In the gas phase, tantalum has a first ionization energy of 728 kJ/mol as a free atom. The first ionization energy of tungsten is 759 kJ/mol.